hexagonal tantalum tungsten carbide TaW2C3 (#194) by DFT (r2SCAN) => bulk modulus 376 GPa
trigonal bismuth selenide Bi8Se7 (#164) by r2SCAN+rVV10 => volume 30 Å³/atom
cubic Fe-Ti-Ga compound Fe2TiGa (#225), (110) surface plane, terminated by Fe2TiGa over Fe2TiGa by DFT (r2SCAN) => tensile surface stress averaged over directions 1.4 N/m
tetragonal Ti-Ga-Sn compound Ti5Ga2Sn (#140) by DFT (r2SCAN) => states at the Fermi level 0.66 per eV per atom
C14H10F6N2 (P-1) by r2SCAN+rVV10 => energy above hull 393 meV/atom, cohesive energy 4.93 eV/atom, density 1.64 g/cm³
tetragonal copper indium aluminum selenide Cu2InAlSe4 (#82), Ni(Cu) defect, site 2a at 0 0 0, in the growth that favours it most by r2SCAN with HSE06 band edges => formation energy with Fermi level in mid gap 0.46 eV
Mg4P6N12S (I-43m), S on N's site by hybrid DFT (HSE06) => transition level above valence band (+1/-1) 4.35 eV, transition level below conduction band (+1/-1) 2.00 eV
Ag4AlF7 (C2/m) by r2SCAN + spin-orbit coupling => valence spin splitting 0.00 meV, valence spin splitting coefficient α 0.00 eV Å, conduction spin splitting 0.00 meV, conduction spin splitting coefficient α 0.00 eV Å
monoclinic BaGa2Si2O8 (#15) by B3LYP => volume 15 Å³/atom; vs measured: volume 14.71 Å³/atom (diffraction)
monoclinic nickel cobalt selenide NiCoSe4 (#10) by r2SCAN+rVV10 => unscreened plasma energy of free electrons 3.76 eV, least unscreened plasma energy over polarisations 2.81 eV, lowest plasmon 21.37 eV, plasmonic quality −ε1/ε2 at 633 nm 0.02, sunlight absorbed by an opaque piece 44 %, daylight through a 10 nm film 23 %
NH4ScAs2O7 (P21/c), Sc on As's site, site 4e at 0.44 0.63 0.69 by r2SCAN with HSE06 band edges (remark: further charges may be stable; The perfect crystal gains by a distortion that a defect or a carrier set off in another calculation, so it is probably unstable at 0 K, and these numbers are for the undistorted form; From another starting structure this defect rearranged the whole cell, so a lower form exists, its energies are upper limits, and its levels may be wrong) => zero phonon line (electron capture at charge -1) 3.36 eV, relaxation energy (electron capture at charge -1) 1.48 eV, mean phonon energy (electron capture at charge -1) 79 meV, classical barrier to nonradiative capture (electron capture at charge -1) 0.60 eV, emission peak if radiative (electron capture at charge -1) 1.89 eV, emission width at 300 K (electron capture at charge -1) 0.84 eV
orthorhombic AgCrVO3F3 (#19) by r2SCAN+U => calculated band gap 1.6 eV
cubic manganese iron arsenide Mn2FeAs (#216), +3% biaxial strain in the (110) plane by PET-OMat-S (machine-learned potential) => volume 12 Å³/atom
I4/mmm VNi3(101) on P63mc ZnO(10-10) by r2SCAN+rVV10 (remark: this method failed a lab check: work of separation) => work of separation 3.03 J/m²
rhombohedral strontium lithium fluoride SrLi6F8 (#148) by PET-MAD-S 1.6 (machine-learned potential) => lowest optical phonon at the zone centre (negative if imaginary) 132.2 cm⁻¹
Co4N (Pm-3m) by PBEsol+DMFT => calculated band gap 0.0 eV
orthorhombic Ca-Ni-Al compound Ca2Ni3Al9 (#63) by DFT (r2SCAN) => mean interband ε2 from 800 to 2500 nm 22
rhombohedral iron gallium fluoride FeGaF6 (#148), at 300 K by r2SCAN+U => lattice thermal conductivity 8.6 W/(m K), isotopically pure lattice thermal conductivity 8.6 W/(m K), lattice thermal conductivity in 100 nm grains 6.6 W/(m K), lattice thermal diffusivity 3.1 mm²/s, isochoric heat capacity 2.82 MJ/(m³ K), heat capacity weighted anharmonic linewidth percent of frequency 2.2
tetragonal iridium chromium silicide Ir2CrSi (#139) by DFT (r2SCAN) => net magnetic moment 0.0 μB/atom
anatase (TiO2) by mBJ => calculated smallest direct gap 3.501 eV; vs measured: smallest direct gap 3.5 eV (anatase)
SiO2(001) (α-cristobalite type)/CuAu(101) interface by r2SCAN+rVV10 with HSE06 band edges => electron barrier 3.76 eV
hexagonal yttrium nickel boride YNi4B (#191) by DFT (r2SCAN) => phonon-limited resistivity at 300 K 18 μΩ cm
tetragonal Ta-Ru-Co-Al compound TaRu5CoAl5 (#119) by DFT (PBEsol) => formation energy -0.7 eV/atom
cubic Ta-Rh-Ru-Cu compound TaRhRuCu (#216) by OFR2 => formation energy -0.3 eV/atom